DFT results

CoO5SbSr (C2/c), 121Sb nuclear gamma resonance (NGR) spectrum by r2SCAN → Sb Mössbauer isomer shift with respect to InSb 8.11 mm/s, Sb quadrupole coupling constant -0.94 mm/s, principal EFG component V_zz at the Sb site 2.14 ×10²¹ V/m², η_Q(Sb) 0.34
WPt5 (Cmmm), (010) surface, 11.7 Å film by r2SCAN → density of electronic states g(E) within roughly 0.2 eV on either side of the Fermi level 1.017 states/eV per atom
Ba3Ga2Bi4 (C2/c) by r2SCAN+rVV10 → Ga–Bi nearest-neighbor distance 2.76 angstrom, Ba–Bi nearest-neighbor distance 3.46 angstrom
Er4Rh7Sb6 (Im-3m) by r2SCAN → dν/dP of the highest-wavenumber mode 2.9 cm-1/GPa, mode Grüneisen parameter of the highest-frequency phonon 1.83, minimum mode Grüneisen parameter for frequencies at or above 50 cm-1 1.3, bulk modulus of elasticity 136 GPa
Ge3Pt2Sc2 (Cmcm) by PET-OMat-S (machine-learned potential) (remark: without LO-TO splitting) → ω_max(Γ) 293 cm-1
BiO19Ta7 (P-6c2) by r2SCAN (remark: signs depend on the cell's orientation) → second-order nonlinear coefficient d22 -1.46 pm/V
CuF (P3121) by r2SCAN → ρ_calc 5.19 g/cc, energy of cohesion 3.45 eV/atom
Ca2LaCu (P4mm) by r2SCAN → principal EFG component V_zz at the La site -4.80 ×10²¹ V/m², η_Q(La) 0.00, magnitude of the La quadrupole coupling constant 23.9 MHz, highest-frequency La NQR line 5.13 MHz, principal EFG component V_zz at the Cu site 0.30 ×10²¹ V/m², η_Q(Cu) 0.00
GaLa2MnO6 (P2_1/c) by HSE06 → magnitude of the largest Mn magnetic moment within atomic spheres 3.32 μ_B
MnPd4Sn (C2/m) by r2SCAN → Mn–Pd nearest-neighbor distance 2.74 angstrom, Pd–Sn nearest-neighbor distance 2.74 angstrom
Hg3PbS4 (P-43m) by rSCAN → m_e* 0.47 m0
As2SnZn (P-4m2), 300 K by r2SCAN+rVV10 → intragrain lattice thermal conductivity along a for a grain size of 100 nm 8.9 W/mK, lattice thermal conductivity κ_L of an individual 100 nm crystallite along the b axis 8.9 W/mK, grain-interior phonon thermal conductivity parallel to c at 100 nm grain size 6.9 W/mK
BrOTi (Pmmn) by r2SCANh → theoretical smallest direct gap 1.65 eV [experimental value: band gap 1.65 eV (bulk)]
Al7Ba3Cu2 (R-3m) by r2SCAN → unscreened plasma frequency 4.19 eV, Fermi-surface rms average of v_F 5.85 ×10⁵ m/s, λ × ρ_0 17.2 ×10⁻¹⁶ Ω m², minimum plasma frequency 4.13 eV, plasma frequency along the direction where it is highest 4.31 eV, figure of merit ρλ along the optimal transport axis 16.1 ×10⁻¹⁶ Ω m²
CuLa3Se7Si (P6_3), copper on the lanthanum site by r2SCAN+rVV10 with HSE06 band edges → double acceptor level (−1/−2) above E_v 0.81 eV, double acceptor level (−1/−2) below E_c 1.47 eV
MnWO4 (P21/c) by r2SCAN+U → m_h at 11° to the (100) plane normal 1.7 m0, effective hole mass parallel to b 8.0 m0, hole eff. mass (11° from c) 9.1 m0
CO2 (Pa-3), at 1 GPa by LDA → directionally averaged hole effective mass (harmonic mean) 4.445 m0
Fe2O5Ti (C2/c) by r2SCAN+U → theoretical smallest direct gap 2.52 eV [experimental value: Fe2O5Ti (alloy, Cmcm): smallest direct gap 2.16 eV (diffuse reflectance)]
AlCu3Zn4 (C2/m) by r2SCAN → unscreened plasma frequency 7.72 eV, Fermi-surface rms average of v_F 12.5 ×10⁵ m/s, λ × ρ_0 10.7 ×10⁻¹⁶ Ω m², minimum plasma frequency 7.55 eV, plasma frequency along the direction where it is highest 7.97 eV, figure of merit ρλ along the optimal transport axis 10.4 ×10⁻¹⁶ Ω m²
FeAl4Si (I4/mcm), (001) surface, no spin by r2SCAN → electron work function 5.0 eV
Ba5O14V5 (P-3m1), yttrium atom occupying a vanadium lattice site (site 1 of 3), substituted fraction x = 1/5 by MS-B86bl → density of electronic states g(E) within roughly 0.4 eV on either side of the Fermi level 0.208 states/eV per atom, degree of spin polarisation around E_F 99.60 %, net magnetic moment of the simulation cell (spin only) 5.001 μ_B, largest local magnetic moment (spin contribution) 1.845 μ_B
quadruple perovskite CeCu3Mn4O12 by HSE06 → theoretical single-spin-channel band gap 2.40 eV
C20H24CoN14O4 (P-1) by r2SCAN+rVV10 → hydrostatic pressure coefficient of the energy gap -10.0 meV/GPa, theoretical volume deformation potential of the band gap a_V 0.13 eV, theoretical direct band gap deformation potential ∂E_g,dir/∂ln V 0.06 eV, B 13.1 GPa
amorphous Ni56Ta28P16 by r2SCAN (remark: a learned potential made the glass; not converged) → Seebeck coefficient (300 K) 2.5 μV/K
CaGa2PdSi (Cmcm) by r2SCAN → Pd–Si nearest-neighbor distance 2.38 angstrom, Pd–Ga nearest-neighbor distance 2.54 angstrom, Ca–Si nearest-neighbor distance 3.07 angstrom
Ni4Zn3In (R-3m) by r2SCAN → volume-normalised absorption cross-section of a small spherical particle in water over 400–700 nm 27 μm²/μm³, volume-normalised absorption cross-section of a small spherical particle in water over 700–1350 nm 6.4 μm²/μm³
F10Se2Sr (C2/c), (1 0 0) surface plane, top layer F, then F and Se by r2SCAN+rVV10 → work of cleavage 22.8 meV/Å², tensile surface stress τ averaged over in-plane directions 0.0 N/m
P42/nmc HfO2(001) on Fm-3m YN(100) by r2SCAN+rVV10 with HSE06 band edges → valence band offset (film relative to the substrate) -3.32 eV, conduction band offset (film relative to the substrate) 1.92 eV
AsLuO4 (I4_1/amd) by r2SCAN → rms atomic displacement of lutetium per Cartesian direction at 298 K 0.063 angstrom, rms atomic displacement of arsenic per Cartesian direction at 298 K 0.060 angstrom, rms atomic displacement of oxygen per Cartesian direction at 298 K 0.088 angstrom
Ag5MgO6Sb (P-31c) by r2SCAN (remark: without LO-TO splitting) → ω_max(Γ) 654 cm-1
CeSc2I6 (C2/m) by r2SCAN+rVV10 → average volume of cerium atoms by Bader partitioning 24.3 Å³, average volume of scandium atoms by Bader partitioning 13.5 Å³, average volume of iodine atoms by Bader partitioning 44.8 Å³
Ta4Ni4Ir5 (I4/m) by r2SCAN → magnitude of the spin contribution to the nickel magnetic moment in the presence of SOC 0.31 μ_B, net spin magnetic moment including spin–orbit interaction 1.38 μB per formula unit